Crystal & Symmetry & lab value & Theory & Remark & Result \\
\hline
Ba3Mn2RuO9 & R3m & - & r²SCAN+U & - & ΔEf -2.39 eV per atom \\
VMnNi₂Sb₂ & No. 160 & - & r²SCAN & - & calculated E_gap 0.00 eV \\
Al₂AsSb & No. 115 & - & GGA-PBEsol & - & lowest optical phonon frequency at Γ (imaginary shown as negative) 74.43 cm-1 \\
NiF₃ & No. 148 & - & r²SCAN+U & - & theoretical density 4.48 g/cm3 \\
AgScSe₂ & No. 166 & AgScSe2 (orthorhombic, AgErSe2 type, P212121): density = 5.33 g/cm³ (X-ray density) & r²SCAN+rVV10 & - & theoretical density 5.94 g/cm3; formation energy ΔEcp relative to the most competing phases 38 meV/atom; crystal binding energy relative to isolated atoms 4.43 eV per atom \\
CsSnBrCl₂ & No. 123 & CsSnBrCl2 (alloy, Pm-3m): band gap = 2.42 eV (diffuse reflectance) & HSE & - & calculated E_gap 0.78 eV \\
Nb₅Ge₂B & No. 140 & - & r²SCAN & - & volume 15.5 Å3/atom \\
NaNbN₂ & No. 14 & - & r²SCAN & - & ΔEf -1.00 eV per atom \\
GaBP₂ & No. 156 & - & PET-MAD-S 1.6 (machine-learned potential) & doubtful & average κL at 300 K 61.25 W m-1 K-1; lattice thermal conductivity κ⊥ (normal to c) at 300 K 64.15 W m-1 K-1; c-axis lattice thermal conductivity at 300 K 55.44 W m-1 K-1; mean phonon thermal conductivity κph at 300 K, excluding phonon-isotope scattering 65.95 W m-1 K-1 \\
BeZnS₂ & No. 156 & - & PBE0@PBE & - & calculated lowest direct bandgap 5.235 eV \\
Ba₇HfSn₆O₂₁ & No. 166 & - & HSE & - & volume 14.1 Å3/atom \\
NbBeSi & P-6m2 & - & GGA-PBE & - & volume 13.0 Å3/atom \\